r²SCAN run on Ba₂CuHgO₄ (P4/mmm), temperature: 300 K finished: third- to second-order force ratio F3/F2 in percent at classical thermal displacements = 23, percentage of the inverse lifetime of heat-carrying phonons due to four-phonon collisions = 10, tunnelling contribution as a percentage of thermal conductivity = 4
r²SCAN run on SrB₂S₄ (P2₁/c) finished: average volume per atom = 19.0 Å³/atom [observed: volume = 18.67 Å³/atom (diffraction)]
r2SCAN+rVV10 run on Sb₃AsTe₆ (P2₁/m) finished: average Bader charge of Sb = 0.60 e, average Bader charge of As = 0.13 e, average Bader charge of Te = -0.32 e
r2SCAN+rVV10 run on In₂HfI₄Cl₂ (C2/m) finished: E_exf = 13.5 meV/Å², per-atom exfoliation energy = 75 meV per atom, interlayer binding energy for an energetically more favourable stacking = 14.0 meV/Å²
r²SCAN run on La₄AgSiN (Cmcm) finished: spectral reflectance R(λ) at 450 nm = 43 %, spectral reflectance R(λ) at 550 nm = 45 %, spectral reflectance R(λ) at 633 nm = 49 %, spectral reflectance R(λ) at 650 nm = 51 %
LDA run on Cu₂InAlSe₄ (I4̄) finished: theoretical band gap = 0.19 eV
rev-vdW-DF2 run on GeSbSe (C2/m), freestanding sheet, number of layers: 1 finished: cleaving energy = 0.41 J m-2
r²SCAN run on cubic Ca2Sn (Fm-3m) finished: energy above hull (E_hull) = 12 meV per atom, E_coh = 3.23 eV atom⁻¹, mass density = 3.08 g/cm³, SOC-corrected formation energy = -0.756 eV atom⁻¹ [observed: Ca2Sn (Pnma): density = 3.47 g/cm³ (single crystal, 273 K)]
r²SCAN run on Sc₃TiO₆ (Ia3̄) (remark: the magnetic order is undecided) finished: magnetization M = 0.10 Bohr magnetons per atom
r²SCAN run on LiLaAmSbO₆ (P1̄) finished: site-projected magnetic moment of Am = 5.44 μB
vdW-DF-cx run on WRuIr2 (P4/mmm) finished: average volume per atom = 14.3 Å³/atom
r2SCAN+D3(BJ)-ATM run on BaPdO₃ (C2/m) finished: frequency of the lowest Γ-point optical mode (negative values denote imaginary frequencies) = 47.47 1/cm, relative permittivity εr (electronic contribution, averaged over directions) = 5.396, zero-frequency electronic refractive index (directional average) = 2.323
r²SCAN run on Hg3Sn3S2Te4 (P4mm) finished: average volume per atom = 28.5 Å³/atom
r²SCAN run on YNi2Sn (Pmma) finished: E_form = -0.50 eV atom⁻¹
r2SCAN+rVV10 run on TlPb₂Cl₅ (P2₁/c) finished: average Bader charge of Tl = 0.77 e, average Bader charge of Pb = 1.35 e, average Bader charge of Cl = -0.69 e
r2SCAN+U run on Sr₂Fe₃Sb(PO₄)₆ (R3) finished: 3d orbital population per Fe atom (occupied states) = 5.6, mean energy of the filled iron 3d states measured from the valence band edge = -5.71 eV, 5s orbital population per Sb atom (occupied states) = 0.7, mean energy of the filled antimony 5s states measured from the valence band edge = -10.29 eV, 5p orbital population per Sb atom (occupied states) = 1.1, mean energy of the filled antimony 5p states measured from the valence band edge = -7.11 eV